{"compound": "Sr2CoTiO6", "space_group": "Fm-3m", "method": "r²SCAN+U", "bulk modulus K [GPa]": 185}
{"compound": "Pd8GeTe", "space_group": "P-4", "method": "r²SCAN+rVV10", "bulk modulus K [GPa]": 160}
{"compound": "Ca2ZnIn2", "space_group": "Amm2", "method": "DFT-r2SCAN", "bulk modulus K [GPa]": 40}
{"compound": "BaPb2BrF5", "space_group": "P4/nmm", "method": "DFT-r2SCAN", "bulk modulus K [GPa]": 42}
{"compound": "V2Al3", "space_group": "P4/m", "method": "DFT-PBEsol", "bulk modulus K [GPa]": 141}
{"compound": "Ca2AlSi3", "space_group": "Imm2", "method": "DFT-r2SCAN", "bulk modulus K [GPa]": 60}
{"compound": "Ni2AgSn4", "space_group": "R-3m", "method": "PET-OMat-S (machine-learned potential)", "bulk modulus K [GPa]": 74}
{"compound": "MgFeRhO4", "space_group": "P4122", "method": "r²SCAN+U", "bulk modulus K [GPa]": 181}
{"compound": "AuI3", "space_group": "P2_1/c", "method": "r²SCAN+rVV10", "bulk modulus K [GPa]": 15}
{"compound": "SrCa2S3", "space_group": "P-3m1", "method": "DFT (LDA)", "bulk modulus K [GPa]": 64}
{"compound": "BaSr2LaRh", "space_group": "P4/mmm", "method": "DFT-r2SCAN", "bulk modulus K [GPa]": 23}
{"compound": "SrPb4Se4S", "space_group": "Immm", "method": "DFT-PBEsol", "bulk modulus K [GPa]": 53}
{"compound": "Ti3W2Si3C", "space_group": "P6_3/mcm", "method": "DFT-r2SCAN", "bulk modulus K [GPa]": 213}
{"compound": "Al2WO6", "space_group": "Pbcn", "method": "DFT-r2SCAN", "bulk modulus K [GPa]": 238}
{"compound": "TaNb2Pd3", "space_group": "P4/mmm", "method": "DFT-PBEsol", "bulk modulus K [GPa]": 219}
{"compound": "Ba2W3O10", "space_group": "C2/m", "method": "r²SCAN+U", "bulk modulus K [GPa]": 124}
{"compound": "Fe(H2PO2)3", "space_group": "R-3", "method": "r²SCAN+rVV10", "bulk modulus K [GPa]": 25}
{"compound": "SrMg2Sb2", "space_group": "P-3m1", "method": "r²SCAN+rVV10", "bulk modulus K [GPa]": 43}
{"compound": "C2H7AgN6O", "space_group": "P2_1/c", "method": "r²SCAN+rVV10", "bulk modulus K [GPa]": 28}
{"compound": "Tl2Pt2O7", "space_group": "Fd-3m", "method": "DFT-r2SCAN", "bulk modulus K [GPa]": 199}
{"compound": "Cu2O(SeO3)", "space_group": "P2_13", "method": "r²SCAN+U", "bulk modulus K [GPa]": 69, "measured": "bulk modulus 74.8 GPa (cubic, quoted from earlier high-pressure experiment)"}
{"compound": "MgCd3SeS3", "space_group": "Amm2", "method": "MACE-MPA-0 (machine-learned potential)", "bulk modulus K [GPa]": 48}
{"compound": "CaPdF4", "space_group": "I4/mcm", "method": "DFT-r2SCAN", "bulk modulus K [GPa]": 86}
{"compound": "RbNiH", "space_group": "Cmcm", "method": "DFT-PBEsol", "bulk modulus K [GPa]": 22}
{"compound": "CsAg3Se2", "space_group": "C2/m", "method": "DFT-r2SCAN", "bulk modulus K [GPa]": 32}
{"compound": "BiMnS2Cl", "space_group": "Pnma", "method": "DFT-r2SCAN", "bulk modulus K [GPa]": 41}
{"compound": "MgPd3S4", "space_group": "I4/mmm", "method": "DFT-r2SCAN", "bulk modulus K [GPa]": 116}
{"compound": "HfTi5Rh6", "space_group": "Immm", "method": "DFT-r2SCAN", "bulk modulus K [GPa]": 199}
{"compound": "TiNiRuIr", "space_group": "Pmmm", "method": "DFT-r2SCAN", "bulk modulus K [GPa]": 266}
{"compound": "Sr2Pd3ZnGa4", "space_group": "P-4m2", "method": "DFT-r2SCAN", "bulk modulus K [GPa]": 80}
{"compound": "CaPd3P2", "space_group": "C2/m", "method": "DFT-r2SCAN", "bulk modulus K [GPa]": 121}
{"compound": "MgGa2Zn2", "space_group": "I4/mmm", "method": "MACE-MPA-0 (machine-learned potential)", "bulk modulus K [GPa]": 50}